pyrite FeS2 (space group Pa-3) by PET-OMAD-S (machine-learned potential) -> arithmetic mean of the Voigt and Reuss shear moduli 128.6 GPa, isotropic Young's modulus in the Voigt–Reuss–Hill (VRH) scheme 307.6 GPa, C11 403.8 GPa, C12 50.74 GPa, C44 103.9 GPa, Hill-averaged Poisson ratio 0.196 [measured: shear modulus 125.7 GPa (pyrite, 298 K, Voigt-Reuss-Hill average), Young's modulus 299.9 GPa (pyrite), C11 361 GPa (cubic, single crystal), C12 31 GPa (single crystal, ultrasonic), C44 109 GPa (single crystal, ultrasonic), Poisson's ratio 0.15 (pyrite)]
YAgO2 (space group P6_3/mmc, #194) by DFT (LDA) -> arithmetic mean of the Voigt and Reuss shear moduli 30.64 GPa, isotropic Young's modulus in the Voigt–Reuss–Hill (VRH) scheme 85.15 GPa, C11 190.3 GPa, C12 70.89 GPa, C13 92.99 GPa
CoNiCu2 (space group P4mm, #99) by PET-OMat-S (machine-learned potential) -> arithmetic mean of the Voigt and Reuss shear moduli 69.65 GPa, isotropic Young's modulus in the Voigt–Reuss–Hill (VRH) scheme 183.4 GPa, C11 289.2 GPa, C12 75.62 GPa, C13 138.5 GPa, C33 215.3 GPa
Hf2CuAl (space group P4/mmm), on the lattice of Ti2CuAl by PET-OMat-S (machine-learned potential) -> arithmetic mean of the Voigt and Reuss shear moduli 73.02 GPa, isotropic Young's modulus in the Voigt–Reuss–Hill (VRH) scheme 196.1 GPa, C11 267.6 GPa, C12 192.4 GPa, C13 173.0 GPa, C33 262.7 GPa
TaWMo2 (space group Fm-3m, #225) by PET-MAD-S 1.6 (machine-learned potential) -> arithmetic mean of the Voigt and Reuss shear moduli 96.97 GPa, isotropic Young's modulus in the Voigt–Reuss–Hill (VRH) scheme 250.5 GPa, C11 335.6 GPa, C12 132.7 GPa, C44 94.11 GPa, Hill-averaged Poisson ratio 0.292
ZrSiC2 (space group P3m1, #156) by MACE-MPA-0 (machine-learned potential) -> arithmetic mean of the Voigt and Reuss shear moduli 28.31 GPa, isotropic Young's modulus in the Voigt–Reuss–Hill (VRH) scheme 79.76 GPa, C11 205.1 GPa, C12 112.5 GPa, C13 109.0 GPa, C33 240.8 GPa
La4Bi3Sb (space group Pm-3m, #221) by DFT-PBEsol -> arithmetic mean of the Voigt and Reuss shear moduli 28.93 GPa, isotropic Young's modulus in the Voigt–Reuss–Hill (VRH) scheme 73.66 GPa, frequency of the highest optical mode at Γ in the computed cell 125.9 cm-1, alloy formation enthalpy from the Fm-3m parent compounds LaSb and LaBi 2.328 meV/atom, Hill-averaged Poisson ratio 0.273, isotropic aggregate VP 3.448 km s⁻¹
CuWAl6 (space group P4/mmm) by SevenNet-l3i5 (machine-learned potential) -> arithmetic mean of the Voigt and Reuss shear moduli 26.89 GPa, isotropic Young's modulus in the Voigt–Reuss–Hill (VRH) scheme 75.11 GPa, C11 167.9 GPa, C12 120.3 GPa, C13 98.08 GPa, C33 137.9 GPa
Nb3Mo (space group Fm-3m, #225) by PET-OMAD-S (machine-learned potential) -> arithmetic mean of the Voigt and Reuss shear moduli 36.65 GPa, isotropic Young's modulus in the Voigt–Reuss–Hill (VRH) scheme 102.7 GPa, frequency of the highest optical mode at Γ in the computed cell 239.4 cm-1, ΔE_mix vs. Im-3m Mo and Im-3m Nb -51.19 meV/atom, Hill-averaged Poisson ratio 0.400, isotropic aggregate VP 4.891 km s⁻¹
hexagonal CdS by DFT-PBEsol -> arithmetic mean of the Voigt and Reuss shear moduli 17.31 GPa, isotropic Young's modulus in the Voigt–Reuss–Hill (VRH) scheme 47.50 GPa, C11 86.02 GPa, C12 52.73 GPa, C13 45.40 GPa [measured: shear modulus 15 GPa (hexagonal, 293 K, polycrystal average from single-crystal data), Young's modulus 42 GPa (hexagonal, 293 K, polycrystal average from single-crystal data), C11 81 GPa (hexagonal, single crystal), C12 52.12 GPa (hexagonal, single crystal), C13 46.2 GPa (single crystal, 298 K)]
CuInTe2 (space group I-42d, #122) by DFT-PBEsol -> arithmetic mean of the Voigt and Reuss shear moduli 20.72 GPa, isotropic Young's modulus in the Voigt–Reuss–Hill (VRH) scheme 54.80 GPa, C11 69.20 GPa, C12 43.60 GPa, C13 42.47 GPa, C33 67.55 GPa [measured: Young's modulus 64 GPa (chalcopyrite, ultrasound)]
SnSiGe2 (space group P-4m2, #115) by DFT-PBEsol -> arithmetic mean of the Voigt and Reuss shear moduli 40.12 GPa, isotropic Young's modulus in the Voigt–Reuss–Hill (VRH) scheme 99.55 GPa, C11 122.1 GPa, C12 25.96 GPa, C13 43.87 GPa, C33 104.1 GPa
HfTi2N3 (space group P2_1/m, #11) by SevenNet-l3i5 (machine-learned potential) -> arithmetic mean of the Voigt and Reuss shear moduli 130.9 GPa, isotropic Young's modulus in the Voigt–Reuss–Hill (VRH) scheme 337.6 GPa, frequency of the highest optical mode at Γ in the computed cell 558.8 cm-1, configurational energy (P2/m ordering taken as zero) -7.838 meV/atom, Hill-averaged Poisson ratio 0.289, isotropic aggregate VP 7.227 km s⁻¹
CsCl-type CsI (space group Pm-3m) by DFT-PBEsol -> arithmetic mean of the Voigt and Reuss shear moduli 7.89 GPa, isotropic Young's modulus in the Voigt–Reuss–Hill (VRH) scheme 19.64 GPa, C11 24.85 GPa, C12 6.76 GPa, C44 7.21 GPa, frequency of the highest optical mode at Γ in the computed cell 67.03 cm-1 [measured: shear modulus 7.4 GPa (298 K, Hill average of single-crystal elastic constants, ultrasonic), Young's modulus 18 GPa, C11 24.46 GPa (CsCl type, single crystal, 298 K, adiabatic), C12 6.7 GPa (CsCl type, single crystal, 298 K), C44 6.31 GPa]
TiVCN (space group P3m1, #156) by MACE-MPA-0 (machine-learned potential) -> arithmetic mean of the Voigt and Reuss shear moduli 145.9 GPa, isotropic Young's modulus in the Voigt–Reuss–Hill (VRH) scheme 371.9 GPa, C11 514.7 GPa, C12 159.5 GPa, C13 159.0 GPa, C33 492.9 GPa
B2AsN (space group P-4m2, #115) by PET-OMAD-S (machine-learned potential) -> arithmetic mean of the Voigt and Reuss shear moduli 135.1 GPa, isotropic Young's modulus in the Voigt–Reuss–Hill (VRH) scheme 329.5 GPa, frequency of the highest optical mode at Γ in the computed cell 948.7 cm-1, alloy formation enthalpy from the F-43m parent compounds BN and BAs 710.2 meV/atom, Hill-averaged Poisson ratio 0.220, isotropic aggregate VP 8.823 km s⁻¹
wurtzite GaN (space group P63mc), at 3 GPa by DFT-PBEsol -> arithmetic mean of the Voigt and Reuss shear moduli 107.2 GPa, isotropic Young's modulus in the Voigt–Reuss–Hill (VRH) scheme 273.6 GPa, C11 358.8 GPa, C12 143.1 GPa, C13 106.0 GPa [measured: GaN (P63mc) at ambient pressure: shear modulus 120 GPa (isotropic average), Young's modulus 320 GPa, C12 145 GPa (single crystal, 300 K); GaN (wurtzite, P63mc) at ambient pressure: C11 390 GPa (single crystal, bulk), C13 106 GPa (single crystal, bulk)]
Ta2V3CN4 (space group Amm2, #38) by PET-OMat-S (machine-learned potential) -> arithmetic mean of the Voigt and Reuss shear moduli 224.7 GPa, isotropic Young's modulus in the Voigt–Reuss–Hill (VRH) scheme 549.8 GPa, Hill-averaged Poisson ratio 0.223, isotropic aggregate VP 7.957 km s⁻¹, transverse sound velocity vt of the polycrystalline aggregate 4.750 km s⁻¹, Debye temperature from elastic wave velocities 733.5 K
rock-salt BaS (space group Fm-3m) by DFT-PBE -> arithmetic mean of the Voigt and Reuss shear moduli 24.44 GPa, isotropic Young's modulus in the Voigt–Reuss–Hill (VRH) scheme 61.38 GPa, C11 90.32 GPa, C12 17.72 GPa, C44 18.66 GPa
galena (PbS) (space group Fm-3m), started as Pmmn by PET-OMAD-S (machine-learned potential) -> arithmetic mean of the Voigt and Reuss shear moduli 25.23 GPa, isotropic Young's modulus in the Voigt–Reuss–Hill (VRH) scheme 65.33 GPa, C11 135.8 GPa, C12 11.50 GPa, C44 12.30 GPa, E − E_rocksalt 0.25 meV/atom [measured: shear modulus 32.6 GPa (galena, isotropic mean value for mineral), Young's modulus 84 GPa (cubic, polycrystal, 293 K), C11 127 GPa (rock salt, 300 K), C12 29.8 GPa (300 K), C44 24.8 GPa (300 K)]
W2RhAl5 (space group P4/mmm, #123) by PET-MAD-S 1.6 (machine-learned potential) -> arithmetic mean of the Voigt and Reuss shear moduli 79.67 GPa, isotropic Young's modulus in the Voigt–Reuss–Hill (VRH) scheme 206.0 GPa, C11 252.5 GPa, C12 154.3 GPa, C13 95.82 GPa, C33 295.8 GPa
Zn4SnSiO8 (space group I-4, #82) by rigid-ion Morse (force field) -> arithmetic mean of the Voigt and Reuss shear moduli 33.08 GPa, isotropic Young's modulus in the Voigt–Reuss–Hill (VRH) scheme 90.94 GPa, C11 139.3 GPa, C12 100.2 GPa, C13 115.2 GPa, C33 163.9 GPa
Sr2SeO (space group P4/mmm, #123) by DFT-PBEsol -> arithmetic mean of the Voigt and Reuss shear moduli 37.70 GPa, isotropic Young's modulus in the Voigt–Reuss–Hill (VRH) scheme 92.48 GPa, frequency of the highest optical mode at Γ in the computed cell 229.7 cm-1, Hill-averaged Poisson ratio 0.227, isotropic aggregate VP 4.810 km s⁻¹, transverse sound velocity vt of the polycrystalline aggregate 2.860 km s⁻¹
chalcopyrite ZnGeAs2 (space group I-42d, #122) by PET-OMAD-S (machine-learned potential) -> arithmetic mean of the Voigt and Reuss shear moduli 36.83 GPa, isotropic Young's modulus in the Voigt–Reuss–Hill (VRH) scheme 93.02 GPa, C11 98.55 GPa, C12 50.79 GPa, C13 48.03 GPa, C33 97.48 GPa